Computed values

CsKNaBi (F-43m), temperature: 300 by PET-OMAD, anharmonic (SCPH), at 300 K (on a structure that the potential relaxed and DFT didn't) -> MLIP-based SCPH volume V at T = 300 K 40.38 A^3/atom, vibrational entropy at 300 K from SCPH with a machine-learning potential 220.0 J/(mol K)
cubic Tl2MnF6 (F-43m, #216), temperature: 300 by PET-OMat, anharmonic (SCPH), at 300 K (on a structure that the potential relaxed and DFT didn't) -> MLIP-based SCPH volume V at T = 300 K 18.33 A^3/atom, vibrational entropy at 300 K from SCPH with a machine-learning potential 319.5 J/(mol K)
rhombohedral Rh3TlInSe2 (R-3m, #166), temperature: 300 by PET-OMAD, anharmonic (SCPH), at 300 K (on a structure that the potential relaxed and DFT didn't) -> MLIP-based SCPH volume V at T = 300 K 18.89 A^3/atom, vibrational entropy at 300 K from SCPH with a machine-learning potential 271.6 J/(mol K)
KCaBr3 (R-3c), temperature: 300 by PET-OMAD, anharmonic (SCPH), at 300 K (on a structure that the potential relaxed and DFT didn't) -> MLIP-based SCPH volume V at T = 300 K 34.33 A^3/atom, vibrational entropy at 300 K from SCPH with a machine-learning potential 247.0 J/(mol K)
KYSi (P4/nmm), temperature: 300 by PET-OMAD, anharmonic (SCPH), at 300 K, on a structure that the potential relaxed and DFT didn't -> MLIP-based SCPH volume V at T = 300 K 33.88 A^3/atom, vibrational entropy at 300 K from SCPH with a machine-learning potential 118.5 J/(mol K)
CsRbNa2O4 (P-3m1), temperature: 300 by PET-OMat, anharmonic (SCPH), at 300 K (on a structure that the potential relaxed and DFT didn't) -> MLIP-based SCPH volume V at T = 300 K 18.92 A^3/atom, vibrational entropy at 300 K from SCPH with a machine-learning potential 261.6 J/(mol K)
tetragonal Tl2CdSnTe4 (I-42m, #121), temperature: 300 by PET-OMAD, anharmonic (SCPH), at 300 K (on a structure that the potential relaxed and DFT didn't) -> MLIP-based SCPH volume V at T = 300 K 31.92 A^3/atom, vibrational entropy at 300 K from SCPH with a machine-learning potential 431.2 J/(mol K); vs experiment: volume = 32.02 Å³/atom (175 K, diffraction)
tetragonal HfOSe (P4/nmm, #129), temperature: 300 by PET-OMat, anharmonic (SCPH), at 300 K, on a structure that the potential relaxed and DFT didn't -> MLIP-based SCPH volume V at T = 300 K 15.04 A^3/atom, vibrational entropy at 300 K from SCPH with a machine-learning potential 81.6 J/(mol K)
hexagonal GeSi (P63mc, #186), temperature: 300 by PET-OMAD, anharmonic (SCPH), at 300 K, on a structure that the potential relaxed and DFT didn't -> MLIP-based SCPH volume V at T = 300 K 21.34 A^3/atom, vibrational entropy at 300 K from SCPH with a machine-learning potential 52.8 J/(mol K)
cubic CaYIr4 (F-43m, #216), temperature: 300 by PET-OMAD, anharmonic (SCPH), at 300 K (on a structure that the potential relaxed and DFT didn't) -> MLIP-based SCPH volume V at T = 300 K 17.61 A^3/atom, vibrational entropy at 300 K from SCPH with a machine-learning potential 230.4 J/(mol K)
tetragonal Rb2NaYSb2 (P-4m2, #115), temperature: 300 by PET-MAD, anharmonic (SCPH), at 300 K, on a structure that the potential relaxed and DFT didn't -> MLIP-based SCPH volume V at T = 300 K 38.43 A^3/atom, vibrational entropy at 300 K from SCPH with a machine-learning potential 274.2 J/(mol K)
tetragonal Li2CuSi2 (I41/amd, #141), temperature: 300 by PET-OMAD, anharmonic (SCPH), at 300 K, on a structure that the potential relaxed and DFT didn't -> MLIP-based SCPH volume V at T = 300 K 13.86 A^3/atom, vibrational entropy at 300 K from SCPH with a machine-learning potential 108.5 J/(mol K)
chalcopyrite-type zinc tin antimonide (ZnSnSb2), temperature: 300 by PET-MAD, anharmonic (SCPH), at 300 K, on a structure that the potential relaxed and DFT didn't -> MLIP-based SCPH volume V at T = 300 K 31.65 A^3/atom, vibrational entropy at 300 K from SCPH with a machine-learning potential 164.0 J/(mol K)
tetragonal Ba2BiScO5 (I4mm, #107), temperature: 300 by PET-MAD, anharmonic (SCPH), at 300 K, on a structure that the potential relaxed and DFT didn't -> MLIP-based SCPH volume V at T = 300 K 17.11 A^3/atom, vibrational entropy at 300 K from SCPH with a machine-learning potential 252.9 J/(mol K)
tetragonal PbZrF8 (P-4, #81), temperature: 300 by PET-MAD, anharmonic (SCPH), at 300 K, on a structure that the potential relaxed and DFT didn't -> MLIP-based SCPH volume V at T = 300 K 11.47 A^3/atom, vibrational entropy at 300 K from SCPH with a machine-learning potential 225 J/(mol K)
monoclinic Li2SnF4 (C2/m, #12), temperature: 300 by PET-MAD, anharmonic (SCPH), at 300 K (on a structure that the potential relaxed and DFT didn't) -> MLIP-based SCPH volume V at T = 300 K 12.80 A^3/atom, vibrational entropy at 300 K from SCPH with a machine-learning potential 171.5 J/(mol K)
orthorhombic Al2SnSb2 (Pnma, #62), temperature: 300 by PET-MAD, anharmonic (SCPH), at 300 K, on a structure that the potential relaxed and DFT didn't -> MLIP-based SCPH volume V at T = 300 K 30.79 A^3/atom, vibrational entropy at 300 K from SCPH with a machine-learning potential 175.0 J/(mol K)
cubic Ta3N4 (Pm-3m, #221), temperature: 300 by PET-OMAD, anharmonic (SCPH), at 300 K (on a structure that the potential relaxed and DFT didn't) -> MLIP-based SCPH volume V at T = 300 K 11.11 A^3/atom, vibrational entropy at 300 K from SCPH with a machine-learning potential 142.1 J/(mol K)
hexagonal LiReIr4Zn2 (P-6m2, #187), temperature: 300 by PET-OMAD, anharmonic (SCPH), at 300 K, on a structure that the potential relaxed and DFT didn't -> MLIP-based SCPH volume V at T = 300 K 13.92 A^3/atom, vibrational entropy at 300 K from SCPH with a machine-learning potential 270.4 J/(mol K)
cubic Cs3Bi (cesium bismuthide) (Fm-3m, #225), temperature: 300 by PET-OMAD, anharmonic (SCPH), at 300 K (on a structure that the potential relaxed and DFT didn't) -> MLIP-based SCPH volume V at T = 300 K 50.27 A^3/atom, vibrational entropy at 300 K from SCPH with a machine-learning potential 262.0 J/(mol K)
rhombohedral Ti2TaO (R-3m, #166), temperature: 300 by PET-OMAD, anharmonic (SCPH), at 300 K, on a structure that the potential relaxed and DFT didn't -> MLIP-based SCPH volume V at T = 300 K 13.59 A^3/atom, vibrational entropy at 300 K from SCPH with a machine-learning potential 100.4 J/(mol K)
cubic AgBiS2 (silver bismuth sulfide) (Fd-3m, #227), temperature: 300 by PET-OMAD, anharmonic (SCPH), at 300 K (on a structure that the potential relaxed and DFT didn't) -> MLIP-based SCPH volume V at T = 300 K 21.73 A^3/atom, vibrational entropy at 300 K from SCPH with a machine-learning potential 168.0 J/(mol K); vs experiment: AgBiS2 (P-3m1): volume = 22.79 Å³/atom (diffraction); AgBiS2 (phase not stated): standard entropy = 166.3 J/(mol K) (298 K, EMF)
CsGeI3 (Pm-3m), temperature: 300 by PET-OMAD, anharmonic (SCPH), at 300 K (on a structure that the potential relaxed and DFT didn't) -> MLIP-based SCPH volume V at T = 300 K 41.47 A^3/atom, vibrational entropy at 300 K from SCPH with a machine-learning potential 299.0 J/(mol K); vs experiment: CsGeI3 (R3m): volume = 42.79 Å³/atom (293 K, diffraction)
tetragonal LiAgBr2 (P-4m2, #115), temperature: 300 by PET-OMAD, anharmonic (SCPH), at 300 K (on a structure that the potential relaxed and DFT didn't) -> MLIP-based SCPH volume V at T = 300 K 27.01 A^3/atom, vibrational entropy at 300 K from SCPH with a machine-learning potential 178.0 J/(mol K)
hexagonal LaAuSn (P63mc, #186), temperature: 300 by PET-OMat, anharmonic (SCPH), at 300 K, on a structure that the potential relaxed and DFT didn't -> MLIP-based SCPH volume V at T = 300 K 28.23 A^3/atom, vibrational entropy at 300 K from SCPH with a machine-learning potential 142.2 J/(mol K)
tetragonal ThZrF8 (P-4, #81), temperature: 300 by PET-MAD, anharmonic (SCPH), at 300 K, on a structure that the potential relaxed and DFT didn't -> MLIP-based SCPH volume V at T = 300 K 12.67 A^3/atom, vibrational entropy at 300 K from SCPH with a machine-learning potential 239 J/(mol K)
ReO3-type calcium hexafluorozirconate (CaZrF6), temperature: 300 by PET-MAD, anharmonic (SCPH), at 300 K, on a structure that the potential relaxed and DFT didn't -> MLIP-based SCPH volume V at T = 300 K 19.31 A^3/atom, vibrational entropy at 300 K from SCPH with a machine-learning potential 227.2 J/(mol K)
tetragonal Na2Li2Cu2Se3 (I-4m2, #119), temperature: 300 by PET-MAD, anharmonic (SCPH), at 300 K, on a structure that the potential relaxed and DFT didn't -> MLIP-based SCPH volume V at T = 300 K 18.69 A^3/atom, vibrational entropy at 300 K from SCPH with a machine-learning potential 309.6 J/(mol K)
tetragonal AgCd4P3 (I-4m2, #119), temperature: 300 by PET-OMAD, anharmonic (SCPH), at 300 K (on a structure that the potential relaxed and DFT didn't) -> MLIP-based SCPH volume V at T = 300 K 22.02 A^3/atom, vibrational entropy at 300 K from SCPH with a machine-learning potential 335.2 J/(mol K)
orthorhombic Rb3AuGe4 (Pmmn, #59), temperature: 300 by PET-OMAD, anharmonic (SCPH), at 300 K, on a structure that the potential relaxed and DFT didn't -> MLIP-based SCPH volume V at T = 300 K 33.05 A^3/atom, vibrational entropy at 300 K from SCPH with a machine-learning potential 384.0 J/(mol K); vs experiment: volume = 32.68 Å³/atom (diffraction)
PdBi2 (Pnnm), temperature: 300 by PET-MAD, anharmonic (SCPH), at 300 K (on a structure that the potential relaxed and DFT didn't) -> MLIP-based SCPH volume V at T = 300 K 26.99 A^3/atom, vibrational entropy at 300 K from SCPH with a machine-learning potential 142.5 J/(mol K); vs experiment: PdBi2 (I4/mmm): volume = 24.46 Å³/atom (diffraction)
trigonal Ca2SF2 (P-3m1, #164), temperature: 300 by PET-MAD, anharmonic (SCPH), at 300 K, on a structure that the potential relaxed and DFT didn't -> MLIP-based SCPH volume V at T = 300 K 17.64 A^3/atom, vibrational entropy at 300 K from SCPH with a machine-learning potential 126.0 J/(mol K)